r²SCAN predicts that CaGeC (P4/nmm) has a basal-plane ρe-ph at 300 K of 41.87 micro-ohm cm, a phonon-limited resistivity along the c axis at 300 K of 31.99 micro-ohm cm, an electron-phonon mass enhancement parameter λ of 0.195 and an electronic mean free path ℓ at 300 K of 11.00 nm.

HSE06 + spin-orbit coupling gives electrons in BiInSe2 (R3m) a (S²σ/τ)_max at T = 300 K of 9.5 ×10¹⁰ W/(m K² s), a (S²σ/τ)_max at T = 600 K of 33 ×10¹⁰ W/(m K² s) and a (S²σ/τ)_max at T = 900 K of 62 ×10¹⁰ W/(m K² s).

r²SCAN+D3(BJ)-ATM gives Ge substituting for Ga in ScRu2Ga2 (P4/mbm) (1 in 12) a density of states within about 0.4 eV of the Fermi energy of 0.397 states/eV per atom.

r²SCAN predicts that YNi4Ga (Cmmm) has an yttrium 4d occupation number per atom of 2.2, a mean energy of the filled yttrium 4d states measured from the Fermi level of -2.78 eV, a nickel 3d occupation number per atom of 8.9, a mean energy of the filled nickel 3d states measured from the Fermi level of -1.88 eV, a gallium 4s occupation number per atom of 1.2 and a mean energy of the filled gallium 4s states measured from the Fermi level of -7.54 eV.

r²SCAN predicts that MgFeIr (P4/nmm) has a cell volume per atom of 15 A^3/atom.

r²SCAN gives NaAgV2O4F4 (P2/c) a bulk modulus B0 of 61 GPa.

r²SCAN+rVV10 predicts that SnIBr (P3m1) has an average electron effective mass of 0.41 mₑ.

r²SCAN+U predicts that Sr6Ca2CuCo7O24 (P1) has a magnetic moment of 0.5 μ_B/atom.

r²SCAN gives Hf2BiAs (P6_3/mmc) a cell volume per atom of 22 A^3/atom.

PET-OMAD-S (machine-learned potential) gives B3Al4P3As4 (R3m) a lowest zone-centre optic mode frequency (negative when imaginary) of 45.38 cm-1, a direction-averaged lattice contribution to the thermal conductivity at 300 K of 23.87 W/(m K), a κL perpendicular to c at 300 K of 30.28 W/(m K), a lattice thermal conductivity κL along c at 300 K of 11.04 W/(m K) and a κl,avg (300 K, no isotope scattering) of 24.02 W/(m K).

RPA gives Y2C electride (geometry optimized at the r²SCAN+rVV10 level) a cohesive energy of 5.66 eV atom⁻¹.

r²SCAN gives Ag3AsS3 (R3c) a cell volume per atom of 22 A^3/atom. As measured, it has a volume of 20.85 Å³/atom (63 K, diffraction).

r²SCAN+rVV10 gives a film of Os (0001) on BeAl2O4 (100) (olivine structure) (remark: this method failed a lab check: a work of adhesion's change between two substrates) an ideal work of separation of 1.66 J/m2, an effective work of adhesion min(W_sep, 2γ_metal) of 1.66 J/m2 and an equilibrium wetting angle θeq of 123 deg.

r²SCAN gives Ca2La2Rh3 (R-3m) a CIELAB lightness L* of 76, a CIE a* of 3, a b* of 9 and a CIE 1976 a,b chroma of 10.

r²SCAN gives Pd5BiAs (P4/mmm) a principal component of the electric field gradient at the bismuth site of 11.1 ×10²¹ V/m², an electric field gradient asymmetry η at the bismuth nucleus of 0.00, a modulus of the bismuth nuclear quadrupole coupling e²Qq/h of 113 MHz, a highest zero-field quadrupole resonance frequency of the Bi nuclei of 18.9 MHz, a principal component of the electric field gradient at the arsenic site of 1.85 ×10²¹ V/m² and an electric field gradient asymmetry η at the arsenic nucleus of 0.00.

r²SCAN gives BaAgSi3 (I4mm) a shortest Si–Si distance of 2.56 Å, a dNN(Ag–Si) of 2.59 Å and a dNN(Ba–Si) of 3.38 Å.